{"compound": "SnPd2Li", "space_group": "Fm-3m", "system": "lattice parameters set to ZrPd2Sn values", "method": "HSE06", "remark": "without LO-TO splitting", "maximum zone-center phonon frequency (no LO-TO splitting) [cm⁻¹]": 279}
{"compound": "Sr2Zn(OH)6", "space_group": "P21/c", "method": "r²SCAN", "remark": "without LO-TO splitting", "maximum zone-center phonon frequency (no LO-TO splitting) [cm⁻¹]": 3671}
{"compound": "scheelite-type HfGeO4", "method": "PBE0", "remark": "without LO-TO splitting", "maximum zone-center phonon frequency (no LO-TO splitting) [cm⁻¹]": 812}
{"compound": "RbK3I4", "space_group": "Cmmm", "method": "SevenNet-0 (machine-learned potential)", "remark": "without LO-TO splitting", "maximum zone-center phonon frequency (no LO-TO splitting) [cm⁻¹]": 100}
{"compound": "ZrTi2NbN4", "space_group": "R3m", "method": "SevenNet-0 (machine-learned potential)", "remark": "without LO-TO splitting", "maximum zone-center phonon frequency (no LO-TO splitting) [cm⁻¹]": 560}
{"compound": "NbTaC2", "space_group": "P-6m2", "method": "r²SCAN", "remark": "without LO-TO splitting", "maximum zone-center phonon frequency (no LO-TO splitting) [cm⁻¹]": 734}
{"compound": "BiSbTe3", "space_group": "P2/m", "system": "1 GPa", "method": "optB88-vdW", "remark": "without LO-TO splitting", "maximum zone-center phonon frequency (no LO-TO splitting) [cm⁻¹]": 150, "expt.": "BiSbTe3 (alloy, R-3m) at ambient pressure: highest zone-centre phonon 155.5 cm⁻¹ (Raman)"}
{"compound": "CGe2Si5", "space_group": "I-42m", "method": "PET-OMat-S+D3(BJ) (machine-learned potential)", "remark": "without LO-TO splitting", "maximum zone-center phonon frequency (no LO-TO splitting) [cm⁻¹]": 674}
{"compound": "Hg2MgS3", "space_group": "Immm", "method": "PBEsol", "remark": "without LO-TO splitting", "maximum zone-center phonon frequency (no LO-TO splitting) [cm⁻¹]": 256}
{"compound": "1T-Ta2CS2", "space_group": "P-3m1", "method": "r2SCAN+rVV10", "remark": "without LO-TO splitting", "maximum zone-center phonon frequency (no LO-TO splitting) [cm⁻¹]": 600}
{"compound": "Fe2CaO4", "space_group": "Cmcm", "method": "r2SCAN+U", "remark": "without LO-TO splitting", "maximum zone-center phonon frequency (no LO-TO splitting) [cm⁻¹]": 681, "expt.": "Fe2CaO4 (Pnma): highest zone-centre phonon 654 cm⁻¹ (single crystal, 300 K, polarized Raman scattering)"}
{"compound": "CsGeI3", "space_group": "R3m", "method": "r2SCAN+rVV10", "remark": "without LO-TO splitting", "maximum zone-center phonon frequency (no LO-TO splitting) [cm⁻¹]": 133}